Experimentally, BaCO3 (Pnma) has a field gradient asymmetry of 0.33 (for Ba, by nuclear magnetic resonance) and a quadrupole coupling of 17.4 MHz (for Ba, for ¹³⁷Ba, by nuclear magnetic resonance). When barium carbonate in R3m, rhombohedral is calculated with DFT (r2SCAN), the Ba-site V_zz is 8.95 ×10²¹ V/m², the asymmetry parameter η of the Ba EFG tensor is 0.00, the absolute value of the nuclear quadrupole coupling constant of barium is 51.1 MHz, the highest nuclear quadrupole resonance frequency of barium is 25.5 MHz, the C-site V_zz is 3.11 ×10²¹ V/m² and the asymmetry parameter η of the C EFG tensor is 0.00.

We ran DFT (r2SCAN) on gallium chromium selenide (GaCr5Se8) in C2/m, monoclinic and found that its Ga-site V_zz is 2.32 ×10²¹ V/m², its asymmetry parameter η of the Ga EFG tensor is 0.89, its absolute value of the nuclear quadrupole coupling constant of gallium is 9.57 MHz and its highest nuclear quadrupole resonance frequency of gallium is 5.39 MHz.

We ran r2SCAN+rVV10 on KSnI2Br in P21/m and found that its I-site V_zz is 23.1 ×10²¹ V/m², its asymmetry parameter η of the I EFG tensor is 0.80, its absolute value of the nuclear quadrupole coupling constant of iodine is 384 MHz, its highest nuclear quadrupole resonance frequency of iodine is 105 MHz, its Br-site V_zz is 29.0 ×10²¹ V/m² and its asymmetry parameter η of the Br EFG tensor is 0.15.

When calcium palladium phosphide (Ca2Pd6P) in R-3m, rhombohedral is calculated with DFT (r2SCAN), the Ca-site V_zz is 0.20 ×10²¹ V/m², the asymmetry parameter η of the Ca EFG tensor is 0.00, the absolute value of the nuclear quadrupole coupling constant of calcium is 0.199 MHz, the highest nuclear quadrupole resonance frequency of calcium is 0.043 MHz, the P-site V_zz is -1.94 ×10²¹ V/m² and the asymmetry parameter η of the P EFG tensor is 0.00.

We ran r2SCAN+U on Ca3ZnMnO6 in R-3c and found that its Ca-site V_zz is -1.62 ×10²¹ V/m², its asymmetry parameter η of the Ca EFG tensor is 0.82, its absolute value of the nuclear quadrupole coupling constant of calcium is 1.60 MHz, its highest nuclear quadrupole resonance frequency of calcium is 0.318 MHz, its Zn-site V_zz is -4.20 ×10²¹ V/m² and its asymmetry parameter η of the Zn EFG tensor is 0.00.

When strontium bismuth antimonide (Sr6Bi3Sb) in P21/c, monoclinic is calculated with r2SCAN+rVV10, the Sb-site V_zz is 8.15 ×10²¹ V/m², the asymmetry parameter η of the Sb EFG tensor is 0.78, the absolute value of the nuclear quadrupole coupling constant of antimony is 107 MHz and the highest nuclear quadrupole resonance frequency of antimony is 29.4 MHz.

When BaYSi4N7 in P63mc, hexagonal is calculated with DFT (r2SCAN), the Ba-site V_zz is -0.11 ×10²¹ V/m², the asymmetry parameter η of the Ba EFG tensor is 0.00, the absolute value of the nuclear quadrupole coupling constant of barium is 0.627 MHz, the highest nuclear quadrupole resonance frequency of barium is 0.313 MHz, the Y-site V_zz is -1.40 ×10²¹ V/m² and the asymmetry parameter η of the Y EFG tensor is 0.00.

When X1 phase yttrium oxyorthosilicate is calculated with DFT (r2SCAN), the Si-site V_zz is 2.80 ×10²¹ V/m² and the asymmetry parameter η of the Si EFG tensor is 0.86.

When strontium manganese iron nitride (Sr8Mn2FeN8) in C2/m, monoclinic is calculated with DFT (r2SCAN), the Mn-site V_zz is -2.31 ×10²¹ V/m², the asymmetry parameter η of the Mn EFG tensor is 0.11, the absolute value of the nuclear quadrupole coupling constant of manganese is 18.5 MHz, the highest nuclear quadrupole resonance frequency of manganese is 5.53 MHz, the Fe-site V_zz is -18.1 ×10²¹ V/m² and the asymmetry parameter η of the Fe EFG tensor is 0.03.

We ran DFT (r2SCAN) on intermetallic PdCuZn3 in Pnma, orthorhombic and found that its Pd-site V_zz is -0.99 ×10²¹ V/m², its asymmetry parameter η of the Pd EFG tensor is 0.91, its absolute value of the nuclear quadrupole coupling constant of palladium is 15.8 MHz, its highest nuclear quadrupole resonance frequency of palladium is 4.24 MHz, its Cu-site V_zz is 1.97 ×10²¹ V/m² and its asymmetry parameter η of the Cu EFG tensor is 0.23.

We ran r2SCAN+rVV10 on sodium thallium indium chloride (NaTlIn2Cl4) in P2/m, monoclinic and found that its Na-site V_zz is 0.156 ×10²¹ V/m², its asymmetry parameter η of the Na EFG tensor is 0.67, its absolute value of the nuclear quadrupole coupling constant of sodium is 0.393 MHz, its highest nuclear quadrupole resonance frequency of sodium is 0.211 MHz, its Tl-site V_zz is -4.42 ×10²¹ V/m² and its asymmetry parameter η of the Tl EFG tensor is 0.35.

When Sr2ScUS6 in P21/c is calculated with DFT (r2SCAN), the Sr-site V_zz is -3.00 ×10²¹ V/m², the asymmetry parameter η of the Sr EFG tensor is 0.22, the absolute value of the nuclear quadrupole coupling constant of strontium is 22.1 MHz, the highest nuclear quadrupole resonance frequency of strontium is 3.68 MHz, the Sc-site V_zz is 0.85 ×10²¹ V/m² and the asymmetry parameter η of the Sc EFG tensor is 0.24.

When CsAcMgS3 in P21/m is calculated with r2SCAN+rVV10, the Cs-site V_zz is -4.08 ×10²¹ V/m², the asymmetry parameter η of the Cs EFG tensor is 0.21, the absolute value of the nuclear quadrupole coupling constant of cesium is 0.338 MHz, the highest nuclear quadrupole resonance frequency of cesium is 0.072 MHz, the Mg-site V_zz is 1.32 ×10²¹ V/m² and the asymmetry parameter η of the Mg EFG tensor is 0.99.

We ran r2SCAN+rVV10 on rubidium potassium thallium chloride (RbK2Tl2Cl5) in Immm, orthorhombic and found that its Rb-site V_zz is 1.53 ×10²¹ V/m², its asymmetry parameter η of the Rb EFG tensor is 0.82, its absolute value of the nuclear quadrupole coupling constant of rubidium is 4.93 MHz, its highest nuclear quadrupole resonance frequency of rubidium is 2.73 MHz, its K-site V_zz is 0.41 ×10²¹ V/m² and its asymmetry parameter η of the K EFG tensor is 0.71.

We ran DFT (r2SCAN) on Mg2NiRh2PdZn2 in P-4m2, tetragonal and found that its Mg-site V_zz is -0.10 ×10²¹ V/m², its asymmetry parameter η of the Mg EFG tensor is 0.96, its absolute value of the nuclear quadrupole coupling constant of magnesium is 0.493 MHz, its highest nuclear quadrupole resonance frequency of magnesium is 0.131 MHz, its Ni-site V_zz is -0.29 ×10²¹ V/m² and its asymmetry parameter η of the Ni EFG tensor is 0.00.

When francium cerium silver telluride (FrCeAgTe3) in P21/m, monoclinic is calculated with r2SCAN+rVV10, the Fr-site V_zz is -9.60 ×10²¹ V/m², the asymmetry parameter η of the Fr EFG tensor is 0.68, the Ag-site V_zz is 1.47 ×10²¹ V/m² and the asymmetry parameter η of the Ag EFG tensor is 0.62.

We ran r2SCAN+rVV10 on actinium uranium zirconium sulfide (AcUZrS6) in P-31c, trigonal and found that its Ac-site V_zz is 1.21 ×10²¹ V/m², its asymmetry parameter η of the Ac EFG tensor is 0.02, its Zr-site V_zz is -1.84 ×10²¹ V/m², its asymmetry parameter η of the Zr EFG tensor is 0.00, its absolute value of the nuclear quadrupole coupling constant of zirconium is 7.81 MHz and its highest nuclear quadrupole resonance frequency of zirconium is 2.34 MHz.

We ran DFT (r2SCAN) on CsU2O4F5 in Cmcm, orthorhombic and found that its Cs-site V_zz is 2.75 ×10²¹ V/m², its asymmetry parameter η of the Cs EFG tensor is 0.18, its absolute value of the nuclear quadrupole coupling constant of cesium is 0.228 MHz and its highest nuclear quadrupole resonance frequency of cesium is 0.049 MHz.

We ran DFT (r2SCAN) on cesium sodium cerium fluoride (CsNaCeF6) in P-31c, trigonal and found that its Cs-site V_zz is -3.45 ×10²¹ V/m², its asymmetry parameter η of the Cs EFG tensor is 0.00, its absolute value of the nuclear quadrupole coupling constant of cesium is 0.286 MHz, its highest nuclear quadrupole resonance frequency of cesium is 0.061 MHz, its Na-site V_zz is 0.20 ×10²¹ V/m² and its asymmetry parameter η of the Na EFG tensor is 0.00.

We ran r2SCAN+U on strontium copper nickel fluoride (SrCuNi2F8) in Cmmm, orthorhombic and found that its Sr-site V_zz is -7.29 ×10²¹ V/m², its asymmetry parameter η of the Sr EFG tensor is 0.84, its absolute value of the nuclear quadrupole coupling constant of strontium is 53.8 MHz, its highest nuclear quadrupole resonance frequency of strontium is 8.43 MHz, its Cu-site V_zz is -26.8 ×10²¹ V/m² and its asymmetry parameter η of the Cu EFG tensor is 0.09.

We ran DFT (r2SCAN) on silver gallium sulfide (AgGa5S8) in P-42m, tetragonal and found that its Ag-site V_zz is -6.26 ×10²¹ V/m² and its asymmetry parameter η of the Ag EFG tensor is 0.00.

We ran DFT (r2SCAN) on V2Ni5Pt2 in P-1 and found that its V-site V_zz is 1.40 ×10²¹ V/m², its asymmetry parameter η of the V EFG tensor is 0.77, its absolute value of the nuclear quadrupole coupling constant of vanadium is 1.76 MHz and its highest nuclear quadrupole resonance frequency of vanadium is 0.353 MHz.

We ran DFT (r2SCAN) on bismuth scandium oxide (BiSc6O12) in R-3, rhombohedral and found that its Bi-site V_zz is 17.1 ×10²¹ V/m², its asymmetry parameter η of the Bi EFG tensor is 0.00, its absolute value of the nuclear quadrupole coupling constant of bismuth is 174 MHz, its highest nuclear quadrupole resonance frequency of bismuth is 29.0 MHz, its Sc-site V_zz is 3.38 ×10²¹ V/m² and its asymmetry parameter η of the Sc EFG tensor is 0.87.

We ran DFT (r2SCAN) on sodium hyperoxide in Pbca, orthorhombic and found that its Na-site V_zz is 0.65 ×10²¹ V/m², its asymmetry parameter η of the Na EFG tensor is 0.99, its absolute value of the nuclear quadrupole coupling constant of sodium is 1.63 MHz, its highest nuclear quadrupole resonance frequency of sodium is 0.938 MHz, its O-site V_zz is 23.4 ×10²¹ V/m² and its asymmetry parameter η of the O EFG tensor is 1.